{"formula": "BaLaAgTe₂S", "sg": "Cmcm, no. 63", "xc": "r²SCAN+rVV10", "S a-axis RMS displacement at 298 K [Å]": 0.097, "square root of the b-axis mean-square displacement of S at 298 K [Å]": 0.108, "u_rms,∥c(S, 298 K) [Å]": 0.092}
{"formula": "MgAgAl₄", "sg": "C2/m, no. 12", "xc": "r²SCAN", "zz component of the Mg electric-field-gradient tensor in its principal axis system [×10²¹ V/m²]": 0.19, "EFG asymmetry parameter η at the Mg site": 0.18, "abs(C_Q) for Mg [MHz]": 0.906, "highest Mg NQR frequency [MHz]": 0.270, "zz component of the Ag electric-field-gradient tensor in its principal axis system [×10²¹ V/m²]": -1.09, "EFG asymmetry parameter η at the Ag site": 0.51}
{"formula": "magnesium pyroborate", "sg": "P-1, no. 2", "case": "N(O), site 2i at 0.06 0.86 0.3", "xc": "HSE", "E_CBM - E(+1/0) [eV]": 7.09, "E(0/-1) - E_VBM [eV]": 2.59, "E_CBM - E(0/-1) [eV]": 4.59}
{"formula": "Y₃AuS", "sg": "Pnma, no. 62", "xc": "r²SCAN+rVV10", "plasma energy [eV]": 1.88, "Fermi velocity v_F (rms) [×10⁵ m/s]": 2.84, "ρ_0 × λ [×10⁻¹⁶ Ω m²]": 41.7, "lowest free-carrier plasma energy [eV]": 0.86, "ħω_p (max) [eV]": 2.86, "best-axis ρλ [×10⁻¹⁶ Ω m²]": 18.5}
{"formula": "ZrVPd₆", "sg": "P4/mmm, no. 123", "xc": "r²SCAN", "CIELAB lightness L*": 84, "a* coordinate in CIELAB color space": -2, "CIELAB b*": -2, "C*": 3}
{"formula": "Bi₄(BO₃)₄(O₂)", "sg": "P-1, no. 2", "xc": "r²SCAN", "electron effective mass m* [m₀]": 9.40}
{"formula": "PtIr₃Al₄", "sg": "Im-3m, no. 229", "xc": "MACE-MPA-0 (machine-learned potential)", "V/N [Å3/atom]": 13.9}
{"formula": "LaPtZnGe₂", "sg": "I-4m2, no. 119", "xc": "r²SCAN", "reflectivity at 450 nm [%]": 51, "reflectivity at 550 nm [%]": 50, "reflectivity at 633 nm [%]": 50, "reflectivity at 650 nm [%]": 50}
{"formula": "C4H9NOS2", "sg": "P-1", "xc": "r²SCAN+rVV10", "zz component of the O electric-field-gradient tensor in its principal axis system [×10²¹ V/m²]": 22.3, "EFG asymmetry parameter η at the O site": 0.85, "abs(C_Q) for O [MHz]": 13.8, "highest O NQR frequency [MHz]": 3.74, "zz component of the N electric-field-gradient tensor in its principal axis system [×10²¹ V/m²]": -13.0, "EFG asymmetry parameter η at the N site": 0.69}
{"formula": "SrIr₄Si₂", "sg": "P4₂/mnm, no. 136", "xc": "r²SCAN", "zz component of the Sr electric-field-gradient tensor in its principal axis system [×10²¹ V/m²]": -4.13, "EFG asymmetry parameter η at the Sr site": 0.57, "abs(C_Q) for Sr [MHz]": 30.5, "highest Sr NQR frequency [MHz]": 4.95, "zz component of the Si electric-field-gradient tensor in its principal axis system [×10²¹ V/m²]": 2.35, "EFG asymmetry parameter η at the Si site": 0.14}
{"formula": "(101)-oriented LaV(PO₄)₂ surface", "sg": "C2, no. 5", "case": "terminated by 4 O over P, from the bulk band edges", "xc": "r²SCAN+U", "surface electron affinity χ [eV]": 4.01}
{"formula": "Sm2H4S", "sg": "R-3m", "xc": "r²SCAN", "energy offset between the first and second valence bands [eV]": 1.79}
{"formula": "Zn₃GaAlSe₆", "sg": "R3, no. 146", "case": "Ni(Zn), in the growth that favours it most", "xc": "r²SCAN with HSE06 band edges", "energy of defect formation with the Fermi level at the gap centre [eV]": 0.43}
{"formula": "Ag₃CuF₆", "sg": "P-1, no. 2", "xc": "r²SCAN+U", "net magnetic moment μ [Bohr magnetons per atom]": 0.00}
{"formula": "MgHgTe2", "sg": "R3m", "xc": "r²SCAN+rVV10 and r²SCAN", "centre of the most intense infrared absorption band [cm-1]": 248, "intensity of the strongest infrared line [km/mol]": 326, "sum of IR intensities [km/mol]": 830, "highest polar LO phonon frequency [cm-1]": 271}
{"formula": "ordered zincblende InGaAs₂", "case": "Na interstitial migration, +1 charge state", "xc": "RPA+ on HSE06's orbitals", "remark": "The program warned of gap_may_close", "migration energy within the (0 0 1) plane [eV]": 0.82}
{"formula": "Cu6Sn5", "sg": "C2/c", "case": "(20-1) surface", "xc": "r²SCAN", "surface energy per unit area [J m-2]": 0.83}
{"formula": "Ni₅GaSb", "sg": "P4/mmm, no. 123", "xc": "r²SCAN", "N(E_F) with SOC [per eV per atom]": 0.35}
{"formula": "NaCoInF₆", "sg": "P-31c, no. 163", "xc": "r²SCAN+U", "site-projected magnetic moment of Co [Bohr magnetons]": 2.65}
{"formula": "Ru₅Ir₂Ni", "sg": "R-3m, no. 166", "xc": "PBEsol+DMFT", "maximum dynamically screened moment of a d shell in the paramagnetic state [Bohr magnetons]": 0.279, "largest equal-time local magnetic moment of any d shell [Bohr magnetons]": 1.606, "quasiparticle mass enhancement 1/Z": 1.281}
{"formula": "PrPt", "sg": "Pnma, no. 62", "xc": "r²SCAN", "plasma energy [eV]": 3.66, "Fermi velocity v_F (rms) [×10⁵ m/s]": 4.84, "ρ_0 × λ [×10⁻¹⁶ Ω m²]": 18.6, "lowest free-carrier plasma energy [eV]": 2.99, "ħω_p (max) [eV]": 4.03, "best-axis ρλ [×10⁻¹⁶ Ω m²]": 14.8}
{"formula": "SrAl2S4", "sg": "I422", "case": "on the lattice of BaAl2S4", "xc": "r²SCANh", "calculated minimum direct band gap [eV]": 4.979}
{"formula": "Rb₂Ir₃S₆", "sg": "C2/m, no. 12", "xc": "r²SCAN", "N(E_F) with SOC [per eV per atom]": 0.69, "binding energy per atom relative to free atoms (SOC included) [eV per atom]": 4.25}
{"formula": "8H-SiC", "sg": "P63mc", "case": "-2.4% biaxial strain in the (11-20) plane", "xc": "HSE", "V/N [Å3/atom]": 9.9, "experimental value": "unstrained SiC (8-layer polytype, P63mc): volume 10.34 Å³/atom (diffraction)"}